Computed values

Formula & Space group & System & observed & Theory & Remark & Result \\
\hline
SrPt2AlGe & P4/nmm & - & - & r2SCAN meta-GGA & - & unscreened Drude ħω_p 5.05 eV; unscreened plasma energy (minimum over polarisation directions) 3.95 eV; lowest plasmon energy 14.31 eV; −Re(ε)/Im(ε) at a wavelength of 633 nm 1.1; percentage of solar radiation absorbed by an opaque slab 35 %; visible light transmittance of a 10 nm film 45 % \\
zirconium copper silicide ZrCu₄Si₂ & P4₂/mnm & - & - & r2SCAN meta-GGA & - & bulk modulus 158 GPa \\
Fe₂F₅·2H₂O & C2/c & - & Fe2F5(H2O)2 (phase not stated): ordered moment 4.9 μB (for Fe, 4.2 K, Fe3+, neutron powder diffraction) & r2SCAN+U & - & largest sphere-integrated spin magnetisation 4.08 μ_B; average spin splitting in the highest 1 eV of occupied states 0.017 eV; splitting between spin-up and spin-down bands averaged over the bottom 1 eV of empty states 0.007 eV; ΔE (lowest non-altermagnetic order minus lowest altermagnetic order) 0.3 meV per magnetic atom \\
scandium gold phosphide ScAuP₂ & P4/nmm & - & - & r2SCAN meta-GGA & - & average Sc Bader charge 1.68 e; average Au Bader charge -0.16 e; average P Bader charge -0.76 e \\
Hf2N2S & P-3m1 & Si on N's site & - & r2SCAN with HSE06 band edges & further charges may be stable & FWHM at 300 K of the luminescence from hole capture by a centre of charge -1 0.40 eV \\
thallium copper fluoride Tl₂CuF₄ & I4/mmm & - & - & r2SCAN+U & - & largest sphere-integrated spin magnetisation 0.79 μ_B \\
CrAsSe4 & C2/m & at 600 K & - & r2SCAN+rVV10 & - & median phonon group velocity (heat-carrying modes, minimum-κ direction) 1.1 km/s; median heat-carrier lifetime in the least thermally conductive direction 14 ps \\
La2CoIr & Amm2 & 193Ir Mössbauer spectrum & - & r2SCAN meta-GGA & - & Ir Mössbauer isomer shift with respect to iridium metal 2.31 mm/s \\
Sr2Pd3 & Immm & - & - & r2SCAN meta-GGA & - & absorption cross section per unit volume of a small sphere in water from 400 to 700 nm 18 μm²/μm³; absorption cross section per unit volume of a small sphere in water from 700 to 1350 nm 7.6 μm²/μm³ \\
K₂ZnCr₄O₁₄·2H₂O & P1̄ & - & - & r2SCAN meta-GGA & - & energy separation between the two highest valence bands 0.00 eV \\
intermetallic La₂Pd₃Ga₄Sn & P4̄m2 & - & - & r2SCAN meta-GGA & - & L* value 79; CIELAB a* 0.00; colour coordinate b* 3; chroma (C*ab) 3 \\
CsH (caesium hydride) & Pm3̄m & (1 1 0)-oriented surface, atoms: as cut & - & r2SCAN+rVV10 & - & surface IE (semilocal DFT) 3.45 eV; CBM depth below vacuum (semi-local functional) 0.33 eV \\
ullmannite-type IrSbSe & P2₁3 & - & - & r2SCAN with spin-orbit coupling & - & VBM spin splitting (r2SCAN) 173 meV; r2SCAN spin splitting at the conduction band minimum 72 meV; valley splitting at the valence band maximum (r2SCAN) 0.000 meV \\
intermetallic ScAl₂ (101̄0) surface & P6₃/mmc & 9.2 Å thick film & - & MVS & - & N(E) within ~0.2 eV of EF 0.653 states/eV per atom \\
VCo2Pt & R-3m & double counting: fixed, kelvin: 600 & - & PBEsol+DMFT at 600 K with a fixed double counting, paramagnetic & - & energy gap from paramagnetic DMFT 0.0 eV; mass enhancement m*/m from DFT+DMFT 1.64; DMFT electronic specific heat coefficient per formula unit 16.6 mJ/(mol K²); largest long-lived local moment of the paramagnet along a single axis from dynamical mean-field theory 0.40 μ_B; maximum instantaneous local moment along a single axis (DMFT) 1.93 μ_B \\
terbium ruthenium germanide Tb₃Ru₂Ge₃ & Cmcm & - & - & r2SCAN meta-GGA & - & density of states at the Fermi level 0.40 per eV per atom \\
anti-PbCl2-type caesium sulphide & - & at a temperature of 300 K & - & r2SCAN+rVV10 & - & frequency below which phonons contribute 50% of κL in 100 nm grains 28 1/cm; frequency below which phonons contribute 90% of κL in 100 nm grains 76 1/cm \\
manganese iron boride Mn₃FeB₄ & Pm & - & - & DFT (PBEsol) & - & current-weighted average electron MFP ⟨ℓ⟩ at 300 K 4.2 nm; current spin polarization (majority spin positive) -43 % \\
AgRhF4 & P21/c & - & - & r2SCAN meta-GGA & - & elastic tensor component C11 103 GPa; elastic tensor component C12 58.7 GPa; elastic tensor component C13 51.5 GPa; elastic tensor component C22 94.1 GPa; elastic tensor component C23 66.2 GPa; elastic tensor component C33 101 GPa \\
Ca3Pd8Au & Cm & - & - & rev-vdW-DF2 & - & N(E) within ~0.4 eV of EF 0.572 states/eV per atom \\
La6SeBr8 & R-3 & - & - & r2SCAN+rVV10 & - & volume 31.6 Å³/atom \\
Br₇STa₃ & Cm & - & - & HSE06 + SOC & - & Seebeck coefficient S of the undoped material at 900 K -491 μV/K \\
BiNiO₃ (bismuth nickel oxide) & P2₁/m & - & BiNiO3 (P-1): ordered moment 1.76 μB (for Ni, 5 K, neutron powder diffraction) & HSE06 hybrid DFT & - & magnitude of the largest Ni magnetic moment within atomic spheres 1.68 μ_B \\
SrMn(PO4)2 & P-3 & - & - & r2SCAN+U & - & electron effective mass in the ab plane 20 mₑ; electron effective mass along c 35 mₑ \\
CrP2S7 & C2 & at 300 K & - & r2SCAN+rVV10 & metallic, and in good metals electrons carry most of the heat; the lattice part leaves out scattering by electrons, so may be too high & lattice thermal conductivity κL 1.0 W/m-K; lattice thermal conductivity κ_pure of isotopically pure material 1.0 W/m-K; κL at 100 nm grain size 0.89 W/m-K; phonon thermal diffusivity 0.71 mm²/s; heat capacity at constant volume (Cv) 1.45 MJ/(m³ K); heat-capacity-weighted anharmonic phonon linewidth as a percentage of frequency 5.1 \\
Ce4Sn3Si & Pm & - & - & r2SCAN meta-GGA & - & principal component of the electric field gradient at the silicon site -3.68 ×10²¹ V/m²; electric field gradient asymmetry η at the silicon nucleus 0.12 \\
intermetallic Cu₂Sn₃ & R3̄c & Sn-119 Mossbauer data & - & r2SCAN meta-GGA & - & δIS (Sn, rel. to CaSnO₃ or SnO₂) 2.33 mm/s; nuclear quadrupole splitting of Sn -1.33 mm/s; principal component of the electric field gradient at the tin site 15.9 ×10²¹ V/m²; electric field gradient asymmetry η at the tin nucleus 0.23 \\
Pnma SrTa2O6(100) on F-43m GaP(110) & - & - & - & r2SCAN+rVV10 with HSE06 band edges & - & valence band discontinuity ΔEv (positive if higher in SrTa₂O₆) -4.29 eV; conduction band discontinuity ΔEc (positive if higher in SrTa₂O₆) -1.70 eV \\
KCeNpS4 & Imma & - & - & r2SCAN+rVV10 & - & Js 0.22 T; spin polarization of the density of states at the Fermi level 100 % \\
Ag₂MgP₂S₆ & C2/c & - & - & r2SCAN+rVV10 & - & theoretical energy gap 2.90 eV \\
intermetallic ScZnGa & P6̄m2 & - & - & r2SCAN meta-GGA & - & (ρλ)_max (worst transport axis) 12.7 ×10⁻¹⁶ Ω m²; spin polarization of the current -7 % \\
AsBrK₄ & I4₁/amd & - & - & r2SCAN+rVV10 shifted to the HSE06 gap & - & no(589 nm) 2.65; refractive index along the c axis at 589 nm 2.26 \\